Compound, Space group, System, experiment, Method, Remark, Result
tetragonal niobium oxyphosphate, -, -, -, r2SCAN, -, EST (electron) 0.63 eV; self-trapped electron level depth 1.47 eV; energy level below the CBM of an electron self-trapped on Nb 1.47 eV
NZP-type SrZr₄(PO₄)₆, -, "interstitial hydrogen atom (Hᵢ), growth conditions giving the lowest defect formation energy", -, r2SCAN with HSE06 band edges, -, midgap formation energy 0.98 eV
Pt₂AlCrO₈, Immm, -, -, r2SCAN, -, local magnetic moment on Pt -0.11 μB; local magnetic moment on Cr 1.67 μB
In₃Te₄, P4̄3m, -, -, r2SCAN+rVV10, -, bare intraband plasma frequency ħω_p 3.10 eV; lowest plasmon energy 0.97 eV; photon-energy span of the clear window above the plasmon 0.00 eV; opaque-surface solar absorptance α_sol 69 %; luminous transmittance of a 10 nm thick film 61 %; average interband ε₂ between 800 and 2500 nm 1.7
Cs2KNpCl6, R-3m, -, -, r2SCAN+rVV10, -, "computed smallest direct band-gap energy Eg,dir 1.85 eV; computed band-gap energy (incl. SOC) 1.81 eV"
wurtzite gallium nitride, P6₃mc, fluorine–germanium defect pair (F_{N}–Ge_{Ga}), -, r2SCAN, -, E(+/3+) - E_VBM 0.86 eV
AuBi₃, P2₁/m, -, -, r2SCAN+rVV10, -, plasma energy ħω_p 5.27 eV; Fermi velocity vF (rms) 8.47 ×10⁵ m/s; ρ·λ 16.1 ×10⁻¹⁶ Ω m²; lowest plasma frequency ωp 4.13 eV; max. plasma freq. 6.41 eV; figure of merit ρλ along the optimal transport axis 11.6 ×10⁻¹⁶ Ω m²
BaPd₅In₂, Immm, -, -, r2SCAN, -, bulk resistivity times mean free path along the axis where the product is largest 27.0 ×10⁻¹⁶ Ω m²
AgHF2, P63/mmc, "+2.4% biaxial strain in the (0001) plane, other dimensions held", -, MACE-MPA-0 (machine-learned potential), -, total energy per atom referenced to zero strain 3.414 meV/atom; average in-plane stress (tensile positive) 1.427 GPa
BaCuIn₂, Cmcm, -, -, r2SCAN, -, bulk modulus 43 GPa
Ru (0001) on top of Y₂SiO₅ (1̄11), -, -, -, r2SCAN+rVV10, this method failed a lab check: a work of adhesion's change between two substrates, "work of separation (WoS) 1.30 J/m2; effective work of adhesion min(W_sep, 2γ_metal) 1.30 J/m2; θc 127 °"
C₁₂H₃₀Cl₂N₂NiO₆, P1̄, -, -, r2SCAN+rVV10, -, modulus of the nickel nuclear quadrupole coupling e²Qq/h 21.5 MHz; max. NQR freq. (Ni) 11.1 MHz; electric field gradient (EFG) Vzz at chlorine nuclei 2.40 ×10²¹ V/m²; asymmetry parameter η of the Cl EFG tensor 0.98; modulus of the chlorine nuclear quadrupole coupling e²Qq/h 4.74 MHz; max. NQR freq. (Cl) 2.72 MHz
TiCuGa2, P4/mmm, -, -, PET-OMAD-S (machine-learned potential), -, minimum optical phonon frequency ω_min at the Γ point (imaginary modes negative) 121.1 1/cm
MgTa2O6, P42/mnm, -, "bulk modulus = 205.8 GPa (powder, high-pressure synchrotron X-ray diffraction)", r2SCAN, -, pressure dependence ∂νi/∂P of the highest-frequency vibration 4.5 cm-1/GPa; mode Grüneisen parameter γ of the highest optical phonon 0.99; minimum of −∂ln ωi/∂ln V over modes with ωi ≥ 50 cm-1 -5.0; K 195 GPa
ScRu₂Ga, P4/mmm, -, -, r2SCAN, -, shear modulus of elasticity 79.4 GPa; elastic modulus 208 GPa; ν 0.31; calculated density 8.92 g/cm³; bulk modulus of elasticity 184 GPa; universal elastic anisotropy index 0.06
As₂SeS₂, P2₁/c, electrons in the conduction band, -, HSE06 + SOC, -, "S (600 K, doping 1e+18 cm⁻³) -534 uV/K; S (600 K, doping 1e+19 cm⁻³) -338 uV/K; S (600 K, doping 1e+20 cm⁻³) -154 uV/K; S (600 K, doping 1e+21 cm⁻³) -33 uV/K"